Calculated properties

rhombohedral sodium titanium disulfide [No. 166] by AM05 -> DOS near EF (about ±0.2 eV) 0.596 states/eV per atom, mean Fermi velocity ⟨vF⟩ 3.219 10⁵ m/s
tetragonal ditantalum silicide [No. 140], at 16 GPa by LDA -> DOS near EF (about ±0.2 eV) 0.538 states/eV per atom
Heusler ScPd2Al [No. 225] by rev-vdW-DF2 -> DOS near EF (about ±0.2 eV) 0.485 states/eV per atom, mean Fermi velocity ⟨vF⟩ 6.318 10⁵ m/s
tetragonal Hf2Ge [No. 140] by PBEsol -> DOS near EF (about ±0.2 eV) 0.391 states/eV per atom, ħω_p (directional average) 3.814 eV, ωp (basal plane) 2.919 eV, Drude plasma frequency for light polarized along c 5.158 eV, ρ × λ (directional average) 17.66 10⁻¹⁶ Ω m², in-plane ρλ product 27.34 10⁻¹⁶ Ω m²
alpha-tin by PBEsol -> DOS near EF (about ±0.2 eV) 0.068 states/eV per atom, polycrystalline shear modulus in the Voigt-Reuss-Hill approximation 21.77 GPa, isotropic Young's modulus in the Voigt–Reuss–Hill (VRH) scheme 55.75 GPa, C11 62.79 GPa, C12 32.15 GPa, C44 27.54 GPa; vs experimental value: C11 = 69.1 GPa (α (diamond cubic)), C12 = 29.3 GPa (semiconducting form), C44 = 36.2 GPa (semiconducting form); Sn (I41/amd): Young's modulus = 44.3 GPa (298 K, commercially pure); Sn (tetragonal, I41/amd): shear modulus = 18.4 GPa
hexagonal NbReS4 [No. 187], at 2 GPa by PBEsol -> DOS near EF (about ±0.2 eV) 0.743 states/eV per atom
Nb [Im-3m], at 3 GPa by PBE -> DOS near EF (about ±0.2 eV) 1.523 states/eV per atom, mean Fermi velocity ⟨vF⟩ 5.597 10⁵ m/s
tetragonal Hf2Ga [No. 140] by PBEsol -> DOS near EF (about ±0.2 eV) 0.907 states/eV per atom, polycrystalline shear modulus in the Voigt-Reuss-Hill approximation 67.95 GPa, isotropic Young's modulus in the Voigt–Reuss–Hill (VRH) scheme 173.2 GPa, C11 190.2 GPa, C12 95.18 GPa, C13 93.61 GPa
zinc-blende SnGe, -1.5% biaxial strain in the (001) plane by revPBE -> DOS near EF (about ±0.2 eV) 0.024 states/eV per atom
AlB2-type TiB2 [P6/mmm], at 7.5 GPa by LDA -> DOS near EF (about ±0.2 eV) 0.119 states/eV per atom
tetragonal SrCu2Si2 [No. 139] by r²SCAN -> DOS near EF (about ±0.2 eV) 0.303 states/eV per atom
beta-cobalt aluminide by PW91 -> DOS near EF (about ±0.2 eV) 0.407 states/eV per atom, mean Fermi velocity ⟨vF⟩ 3.040 10⁵ m/s
gamma-molybdenum monocarbide, (11-20) facet, 8.7 Å film by PBE -> DOS near EF (about ±0.2 eV) 0.455 states/eV per atom
tetragonal NiIn2 [No. 140] by PW91 -> DOS near EF (about ±0.2 eV) 0.441 states/eV per atom
tetragonal ruthenium(IV) oxide [No. 136] by r²SCAN -> DOS near EF (about ±0.2 eV) 0.485 states/eV per atom, ħω_p (directional average) 3.402 eV, ωp (basal plane) 3.458 eV, Drude plasma frequency for light polarized along c 3.287 eV, ρ × λ (directional average) 14.40 10⁻¹⁶ Ω m², in-plane ρλ product 13.91 10⁻¹⁶ Ω m²; vs experimental value: plasma energy = 5.22 eV (Drude term of Drude-Lorentz fit, bulk), plasma energy = 3.16 eV (in the basal plane, for light polarised along a, at 10 K and at room temperature, from optical reflectivity, on a single crystal)
cubic lanthanum hexaboride [No. 221], at 10 GPa by WC -> DOS near EF (about ±0.2 eV) 0.121 states/eV per atom
cubic zirconium monocarbide by PBEsol -> DOS near EF (about ±0.2 eV) 0.153 states/eV per atom, mean Fermi velocity ⟨vF⟩ 5.633 10⁵ m/s, ħω_p (directional average) 3.197 eV, ρ × λ (directional average) 30.91 10⁻¹⁶ Ω m²
NaCl-type lanthanum monotelluride by PBE -> DOS near EF (about ±0.2 eV) 0.721 states/eV per atom, mean Fermi velocity ⟨vF⟩ 6.214 10⁵ m/s, polycrystalline shear modulus in the Voigt-Reuss-Hill approximation 21.75 GPa, isotropic Young's modulus in the Voigt–Reuss–Hill (VRH) scheme 57.69 GPa, C11 139.9 GPa, C12 12.98 GPa
tetragonal NiCuAl [No. 107] by LAK -> DOS near EF (about ±0.2 eV) 0.443 states/eV per atom, mean Fermi velocity ⟨vF⟩ 6.600 10⁵ m/s, ħω_p (directional average) 6.911 eV, ωp (basal plane) 6.864 eV, Drude plasma frequency for light polarized along c 7.003 eV, ρ × λ (directional average) 7.367 10⁻¹⁶ Ω m²
D022-TiGa3, (100) facet, 7.6 Å film by SCAN -> DOS near EF (about ±0.2 eV) 0.692 states/eV per atom
orthorhombic vanadium monoboride [No. 63], on the lattice of MoB by LDA -> DOS near EF (about ±0.2 eV) 0.377 states/eV per atom, mean Fermi velocity ⟨vF⟩ 3.376 10⁵ m/s
LaGeSi [P63/mmc], on the lattice of LaCuSi by PBEsol -> DOS near EF (about ±0.2 eV) 0.720 states/eV per atom, ħω_p (directional average) 6.110 eV, ωp (basal plane) 6.534 eV, Drude plasma frequency for light polarized along c 5.160 eV, ρ × λ (directional average) 8.461 10⁻¹⁶ Ω m², in-plane ρλ product 7.706 10⁻¹⁶ Ω m²
Pb9Si [R3m] by r2SCAN+rVV10 (remark: doubtful) -> DOS near EF (about ±0.2 eV) 0.250 states/eV per atom
WGeSi [I4mm] by r²SCAN -> DOS near EF (about ±0.2 eV) 0.102 states/eV per atom, ħω_p (directional average) 2.610 eV, ωp (basal plane) 2.510 eV, Drude plasma frequency for light polarized along c 2.798 eV, ρ × λ (directional average) 52.60 10⁻¹⁶ Ω m², in-plane ρλ product 56.57 10⁻¹⁶ Ω m²